{"compound": "claudetite II (arsenic trioxide)", "expt.": "band gap = 4.0 eV (monoclinic)", "method": "HSE06", "theoretical band gap [eV]": 4.45}
{"compound": "NaH₄I", "space_group": "Immm, #71", "method": "HSE06", "theoretical band gap [eV]": 5.58}
{"compound": "Y₃As₄", "space_group": "I4̄3d, #220", "method": "MS0", "theoretical band gap [eV]": 0.00}
{"compound": "Pb₅SrTe₆", "space_group": "C2/m, #12", "system": "under biaxial strain of +4.5% in the (010) plane", "method": "r2SCAN", "theoretical band gap [eV]": 1.30}
{"compound": "GaTi₃", "space_group": "Pm3̄m, #221", "method": "HSE06", "theoretical band gap [eV]": 0.00}
{"compound": "Mg₅Sr₂Si₃", "space_group": "P4mm, #99", "method": "HSE06", "theoretical band gap [eV]": 0.00}
{"compound": "In₂RaI₈", "space_group": "C2/m, #12", "method": "r²SCAN+rVV10", "theoretical band gap [eV]": 2.27}
{"compound": "MgBiEr₃Se₃", "space_group": "Pm3̄m, #221", "method": "r²SCAN+rVV10", "remark": "4f levels left out", "theoretical band gap [eV]": 0.00}
{"compound": "LuScMn2Ru2Si2Ge2", "space_group": "C222", "system": "1 + 1 superlattice", "method": "vdW-DF2", "theoretical band gap [eV]": 0.00}
{"compound": "Cd₃LiRb₄F₁₂", "space_group": "Im3̄m, #229", "method": "r2SCAN", "theoretical band gap [eV]": 0.00}
{"compound": "Ga₂Se₅", "space_group": "C2/m, #12", "method": "HSE06", "theoretical band gap [eV]": 1.74}
{"compound": "TlBH4", "space_group": "Imm2", "method": "r2SCAN", "theoretical band gap [eV]": 4.05}
{"compound": "Ti₄CO₅", "space_group": "C2/m, #12", "method": "HSE06", "theoretical band gap [eV]": 0.00}
{"compound": "barium pyrovanadate (Ba₂V₂O₇)", "space_group": "C2/m, #12", "expt.": "Ba2V2O7 (P-1): band gap = 3.09 eV (powder, UV-visible absorption edge)", "method": "rev-vdW-DF2", "theoretical band gap [eV]": 3.19}
{"compound": "SnCdCa", "space_group": "P6₃mc, #186", "method": "vdW-DF-cx", "theoretical band gap [eV]": 0.00}
{"compound": "Pt₂P₃N", "space_group": "P2₁, #4", "method": "PBEsol", "theoretical band gap [eV]": 0.28}
{"compound": "B2 zirconium cobalt", "method": "r2SCAN", "theoretical band gap [eV]": 0.00}
{"compound": "AuInS2", "space_group": "R-3m", "system": "-1% uniaxial strain along [0001]", "method": "PBEsol", "theoretical band gap [eV]": 0.82}
{"compound": "ZnBeTe₂", "space_group": "P3m1, #156", "method": "HSE06", "theoretical band gap [eV]": 2.52}
{"compound": "PaCu₃Se₄", "space_group": "P4̄3m, #215", "method": "HSE06", "theoretical band gap [eV]": 1.36}
{"compound": "Pa₂O₄F", "space_group": "R3̄m, #166", "method": "r2SCAN", "theoretical band gap [eV]": 0.00}
{"compound": "NbTa₂Si₃C₆", "space_group": "P3m1, #156", "method": "r²SCAN-L", "theoretical band gap [eV]": 0.00}
{"compound": "Mn3Ta2O8", "space_group": "I41/a", "method": "r²SCAN+D3", "remark": "D3 may have made this false", "theoretical band gap [eV]": 2.27}
{"compound": "Tl2Cu2PuSe4", "space_group": "C2/m", "method": "r²SCAN+rVV10", "theoretical band gap [eV]": 0.00}